formula & symmetry & case & functional & result & experimental value \\
\hline
Li$_6$NH$_3$ & R-3 & - & GGA-PBE & density 0.89 g/cm³; energy above competing phases 67 meV/atom; cohesive energy 2.51 eV/atom & - \\
cuprite (Cu$_2$O) & - & +1.5% [001] uniaxial strain, lateral dimensions fixed & GGA-PBEsol & mean distance to the nearest neighbour 1.842 Å; shortest distance from O to its first shell of neighbours 1.842 Å; longest distance from O to its first shell of neighbours 1.842 Å & - \\
ordered Mo$_{0.25}$W$_{0.75}$S$_2$ & Imm2 & (010)-plane biaxial strain: -1% & PBE+D3(BJ) & calculated smallest direct gap 1.455 eV & Mo0.25W0.75S2 (alloy, P63/mmc): optical gap = 1.9 eV (1 layer, reflectance contrast at room temperature) \\
Li$_3$Cr$_2$O$_5$ & P1 & - & r²SCAN+U & density 4.04 g/cm³; energy above competing phases 27 meV/atom & - \\
LiCaSb & P4/nmm & - & a learned potential, harmonic, on a structure that the potential relaxed and DFT didn't & lowest optical phonon at Γ (negative if imaginary) by a learned potential 81 cm⁻¹; highest phonon at Γ without the LO shift by a learned potential 374 cm⁻¹; lowest phonon among the waves that double the cell (negative if imaginary) by a learned potential 51 cm⁻¹; most imaginary phonon (negative, or 0 if there is none) by a learned potential 0 cm⁻¹; top of the phonon spectrum by a learned potential 380 cm⁻¹; mean phonon frequency by a learned potential 192 cm⁻¹ & - \\
Li4UO5 & I4/m & no spin & r²SCAN & density 5.78 g/cm³; cohesive energy 5.31 eV/atom & - \\
MgWO$_4$ & I4$_1$/amd & (110) surface, 4.8 Å thick layer & LDA & surface ionization energy 7.67 eV & - \\
TaVN2 & P-6m2 & - & PET-OMAD-S (machine-learned potential) & energy of formation -1.33 eV/atom & - \\
BaPbWO$_5$ & C2/m & - & r²SCAN & density 7.19 g/cm³; energy above competing phases 66 meV/atom; cohesive energy 5.78 eV/atom & - \\
MnNbBr6 & C2 & u: 4.0, double counting: following, kelvin: 600 & PBEsol+DMFT at 600 K with U = 4 eV, paramagnetic & paramagnet's gap by DMFT 0.0 eV; paramagnet's largest lasting local moment along one axis by DMFT 4.8 μB; largest instantaneous local moment along one axis by DMFT 4.80 μB & - \\
La$_3$In & - & thin film exposing the (111) face, ≈9 Å thick, In → Sn substitution at the outermost In sites & HSE06 & calculated band gap 0.00 eV & - \\
Li$_3$Ni$_4$O$_8$ & C2/m & (001) surface & learned potential, on a structure that it relaxed and DFT didn't & adsorption energy of H by a learned potential, on a structure that it relaxed and DFT didn't -1.37 eV & - \\